DFT results

Compound, Space group, System, Functional, Result, lab value
BaAl2PbO6, R-3, -, HSE06+BSE, lowest direct exciton binding energy 0.850 eV; E_X (lowest bright state) 3.675 eV; index of refraction n at a wavelength of 589 nm accounting for electron-hole attraction 1.980, -
N, C2221, at 2 GPa, HSE06+BSE, lowest direct exciton binding energy 5.501 eV; E_X (lowest bright state) 7.590 eV; optical absorption threshold at 10 per micron 7.554 eV; R(589 nm) 3.754 %; refractive index at a wavelength of 589 nm 1.481, "N2 (solid) at ambient pressure: refractive index = 1.22 (at 488 nm, 60 K)"
AgZnNbO4, I-4, at the lattice parameters of AgZnVO4, HSE06+BSE, lowest direct exciton binding energy 0.777 eV; E_X (lowest bright state) 3.491 eV; index of refraction n at a wavelength of 589 nm accounting for electron-hole attraction 2.002, -
sulphur dioxide (SO2), Aea2, "uniaxial strain ∥ [010]: +2%, transverse dimensions constant", G0W0+BSE, lowest direct exciton binding energy 4.203 eV; E_X (lowest bright state) 3.511 eV; index of refraction n at a wavelength of 589 nm accounting for electron-hole attraction 1.503, "SO2 (Aea2): refractive index = 1.48 (film, at 670 nm, 85 K, two-angle laser interferometry)"
calcium pyroniobate (Ca2Nb2O7), C2/m, "+2% (001) biaxial strain, out-of-plane dimension fixed", HSE06+BSE, lowest direct exciton binding energy 1.728 eV; E_X (lowest bright state) 4.244 eV; index of refraction n at a wavelength of 589 nm accounting for electron-hole attraction 1.968, "unstrained Ca2Nb2O7 (phase not stated): refractive index = 2.16 (single crystal, middle principal value)"
TiAs2O6F2, P-3m1, -, HSE06+BSE, lowest direct exciton binding energy 1.233 eV; E_X (lowest bright state) 3.684 eV; index of refraction n at a wavelength of 589 nm accounting for electron-hole attraction 1.919, -
otavite (CdCO3), R-3c, at 6 GPa, HSE06+BSE, lowest direct exciton binding energy 1.025 eV; index of refraction n at a wavelength of 589 nm accounting for electron-hole attraction 1.913, "CdCO3 (R-3c) at ambient pressure: refractive index = 1.83 (at 589 nm, in the basal plane, tabulated mineral optical data)"
InBiCl6, P312, -, HSE06+BSE, lowest direct exciton binding energy 1.180 eV; E_X (lowest bright state) 3.875 eV; index of refraction n at a wavelength of 589 nm accounting for electron-hole attraction 2.073, -
wulfenite (lead molybdate), I4_1/a, -, G0W0+BSE, lowest direct exciton binding energy 0.431 eV; E_X (lowest bright state) 4.120 eV; index of refraction n at a wavelength of 589 nm accounting for electron-hole attraction 2.372, refractive index = 2.26 (at 633 nm)
RbCa2Cl5, Immm, -, HSE06+BSE, lowest direct exciton binding energy 0.835 eV; E_X (lowest bright state) 5.510 eV; index of refraction n at a wavelength of 589 nm accounting for electron-hole attraction 1.814, -